Computed values

r2SCAN+rVV10 with HSE06 band edges run on GaCdSbSe [R3m, rhombohedral], Ga_Cd center finished: E(0/+) - E_VBM = 0.96 eV, E_CBM - E(0/+) = 0.01 eV
rVV10 run on C8H7Cl4N2O2 [P21/m, monoclinic], at 1.5 GPa finished: average volume per atom = 11.0 Å^3/atom; vs lab value: C8H7Cl4N2O2 (P21/m) at ambient pressure: volume = 11.99 Å³/atom (100 K, diffraction)
r2SCAN+U run on PuAgLi2Cl6 [R3, rhombohedral] finished: depth of the opposite-spin VBM below the overall VBM = 0.58 eV, E_CBM(opposite spin) − E_CBM = 1.67 eV
r2SCAN+rVV10 run on CeO2(110) with a NaCl(110) overlayer finished: interfacial work of separation = 0.969 J/m2, shortest nearest-neighbour distance across the interface = 2.36 Å, interface dipole = 1.86 eV
DFT (r2SCAN) run on Ni2In-type AlZr2, (0001)-oriented surface finished: surface energy per unit area = 1.94 J/m2
r2SCAN+rVV10 run on Bi2Sc6Sb3Te [C2/m, monoclinic] finished: absorption cross section per unit volume of a small sphere in water from 400 to 700 nm = 12 μm²/μm³, absorption cross section per unit volume of a small sphere in water from 700 to 1350 nm = 5.1 μm²/μm³
r2SCAN+U run on RhFeNi2O6 [R3, rhombohedral] finished: DOS-weighted average phonon frequency ωav = 361 cm^-1, first-moment Debye temperature = 693 K, largest gap in the vibrational density of states (VDOS) = 31 cm^-1, E_ZPE = 67.2 meV atom⁻¹, cv at 298 K = 0.514 kJ/(kg K)
DFT (r2SCAN) run on half-Heusler TaFeSb [F-43m] finished: shortest Fe–Sb bond length = 2.56 Å, shortest Ta–Fe bond length = 2.56 Å
r2SCAN+rVV10 run on Fm-3m Pt(110) on Fd-3m MgAl2O4(110) (remark: this method failed a lab check: work of separation) finished: interfacial work of separation = 1.39 J/m2
DFT (r2SCAN) run on Ir2CoSc4 [R-3m, rhombohedral] finished: formation enthalpy = -0.75 eV per atom
r2SCAN shifted to the HSE06 gap run on La4N2S3 [Pnnm, orthorhombic] finished: computed E_onset − Eg = 0.67 eV, direct absorption edge (α = 10 μm⁻¹) = 3.31 eV, α_dir(589 nm) = 0.00 per μm, maximum theoretical PV efficiency for a 0.5-micrometer-thick absorber (direct absorption only) = 7.1 %
r2SCAN + SOC run on GaCa2GeN [P21/m, monoclinic] (remark: The undoped crystal's own electrons and holes change the coefficient by 10 μV/K or more up to 10¹⁹ per cm³ at 300 K, up to 10¹⁹ at 600 K and up to 10²⁰ at 900 K, and the second set's often at heavier doping and lower temperature too. Those values hang on the gap, and on giving electrons and holes the same relaxation time. r2SCAN usually makes a gap too narrow. HSE06 gives these bands a gap of 0.42 eV) finished: thermoelectric power of the undoped crystal along its least conducting principal axis at room temperature = 26 μV/K, thermoelectric power of the undoped crystal along its least conducting principal axis at 600 K = -21 μV/K, thermoelectric power of the undoped crystal along its least conducting principal axis at 900 K = -51 μV/K